Calculated properties

Task: estimate the mBJ result for CaInNO in Pca21.
Answer: calculated band gap 2.38 eV

Q: What does HSE06 give for C16H12Cl2CoN8 in P-1?
A: The calculated band gap is 3.62 eV.

Q: What does HSE06 give for triclinic C20H8NiS12 in P-1?
A: The calculated band gap is 0.12 eV.

Q: What does r2SCAN+rVV10 give for orthorhombic NiPSe in Pmn2_1?
A: The calculated band gap is 0.00 eV.

Q: What does WC give for orthorhombic WPd2 in Immm?
A: The calculated band gap is 0.00 eV.

Task: estimate the r2SCAN result for Ga2Ti2O7 in C2/c.
Answer: calculated band gap 3.80 eV

Q: What does PBE0-1/3+SOC give for cubic Hg3Te2Cl2 in I2_13?
A: The calculated band gap is 3.96 eV.
Measurements on Hg3Te2Cl2 (I213) find a band gap of 2.63 eV (295 K, absorption edge).

Q: What does N12 give for monoclinic NbNiPt in C2/c?
A: The calculated band gap is 0.00 eV.

Q: What does HSE06 give for orthorhombic Sr2IrO5 in Pna2_1?
A: The calculated band gap is 2.12 eV.

Task: estimate the HSE06 result for HfGe2O6 in P42/mnm.
Answer: calculated band gap 4.49 eV

Task: estimate the GAM result for rhombohedral Pd3Au2In2Sn(11-20) in R3m (6.6 Å film).
Answer: calculated band gap 0.00 eV

Task: estimate the r2SCAN result for tetragonal WNi14Ga in P4/mmm.
Answer: calculated band gap 0.00 eV

Task: estimate the LDA result for Sr4Sc4In3Ga in I4mm.
Answer: calculated band gap 0.00 eV

Task: estimate the HSE06 result for SrNiO2 in Pnma.
Answer: calculated band gap 3.84 eV

Q: What does r2SCAN give for trigonal Rb2PtC2 in P-3m1?
A: The calculated band gap is 1.24 eV.

Task: estimate the HSE06 result for monoclinic Co2Pt3Ni3 in Cm.
Answer: calculated band gap 0.00 eV

Q: What does r2SCAN give for Zr3Sn4Sb2 in C2?
A: The calculated band gap is 0.00 eV.

Q: What does HISS give for infinite-layer SrCuO2 in P4/mmm (+1.5% uniaxial strain along [001])?
A: The calculated band gap is 0.00 eV.
When unstrained SrCuO2 (phase not stated) is measured, the optical gap is 1.8 eV.

Task: estimate the HSE06 result for trigonal Na2ThP2(11-20) in P-3m1 (10.9 Å film).
Answer: calculated band gap 1.62 eV

Task: estimate the PBEsol result for Mg2Ni3Si in R-3m (-3% uniaxial strain along [0001], other dimensions held).
Answer: calculated band gap 0.00 eV

Task: estimate the TPSSh result for chalcostibite CuSbS2 in Pnma (+2.4% uniaxial strain along [100]).
Answer: calculated band gap 1.46 eV
As measured, unstrained CuSbS2 (Pnma) has a band gap of 1.5 eV.

Q: What does r2SCAN give for half-Heusler TiPtGe?
A: The calculated band gap is 1.09 eV.

Q: What does PBEsol give for double perovskite barium zinc tungstate?
A: The calculated band gap is 2.96 eV.

Q: What does HSE06 give for monoclinic CaMg2Hg3O6 in C2/m?
A: The calculated band gap is 3.41 eV.